Calculated properties

cubic OSe3Zn4 (space group P-43m, no. 215)
functional: HSE06 hybrid DFT
V/N: 19.8 A^3/atom

orthorhombic Mg2GeO4 (magnesium orthogermanate) (space group Imma, no. 74)
functional: HSE06 hybrid DFT
V/N: 10.3 A^3/atom
expt.: Mg2GeO4 (Fd-3m): volume = 10.01 Å³/atom (diffraction)

tetragonal ordered K0.5Na0.5GaO2 (space group I-4, no. 82)
functional: r2SCAN meta-GGA
V/N: 14.0 A^3/atom

tetragonal CuGaNb4 (space group I422, no. 97)
functional: HSE06 hybrid DFT
V/N: 16.5 A^3/atom

trigonal CaI2 (calcium iodide) (space group P-3m1, no. 164)
functional: GGA-PBE
V/N: 46.9 A^3/atom

TiPt4Al (space group Cmmm), +3% biaxial strain in the (001) plane
functional: PET-MAD-S 1.6 (machine-learned potential)
V/N: 15.6 A^3/atom

MoWSiGe3 (space group Amm2), 1 + 1 superlattice
functional: HSE06 hybrid DFT
V/N: 14.5 A^3/atom

monoclinic ordered PbS0.75Se0.25 (space group C2/m, no. 12)
functional: AM05
V/N: 26.5 A^3/atom

orthorhombic Co3Ni7 (space group Amm2, no. 38)
functional: EAM (force field)
V/N: 11.6 A^3/atom

B11 AgTi (space group P4/nmm, no. 129)
functional: optB88-vdW
V/N: 17.2 A^3/atom
expt.: AgTi (P4/mmm): volume = 17.17 Å³/atom (diffraction)

rhombohedral AgCO3 (space group R-3c, no. 167), +3% isotropic strain within the (0001) plane
functional: CHGNet 0.3.0 (machine-learned potential)
V/N: 12.2 A^3/atom

tetragonal In2N4SnZn (space group I-4, no. 82)
functional: r2SCAN meta-GGA
V/N: 14.5 A^3/atom

cubic Ag3Cd (space group Pm-3m, no. 221)
functional: HSE06 hybrid DFT
V/N: 18.4 A^3/atom

monoclinic Pd3Te2 (space group P21/m, no. 11)
functional: r2SCAN meta-GGA
V/N: 21.5 A^3/atom

Si (silicon)
functional: rVV10
V/N: 20.7 A^3/atom
expt.: volume = 20.02 Å³/atom (diffraction)

tetragonal ordered Zr0.5Ti0.5GeSb (space group P4mm, no. 99)
functional: optB86b-vdW
V/N: 20.1 A^3/atom

hexagonal CGaOY (space group P63mc, no. 186)
functional: GGA-PBEsol
V/N: 13.5 A^3/atom

hexagonal LaTe (lanthanum monotelluride) (space group P63/mmc, no. 194)
functional: r2SCAN+rVV10
V/N: 33.9 A^3/atom
expt.: LaTe (Fm-3m): volume = 33.32 Å³/atom (diffraction)

Ca4Bi9CdSbO30 (space group P312)
functional: r2SCAN+rVV10
V/N: 14.3 A^3/atom

Mg2Ni2Si3 (space group C2/m)
functional: GGA-PBEsol
V/N: 13.9 A^3/atom

cubic Ir8Lu3MgSc4 (space group Pm-3m, no. 221)
functional: r2SCAN meta-GGA
V/N: 17.1 A^3/atom

monoclinic Br4Cs3Tl (space group P2/c, no. 13)
functional: r2SCAN+rVV10
V/N: 44.1 A^3/atom

cubic Cs4I6Mg (space group Im-3m, no. 229)
functional: r2SCAN+rVV10
V/N: 55.7 A^3/atom

KIF (space group I4/mmm)
functional: HSE06 hybrid DFT
V/N: 28.6 A^3/atom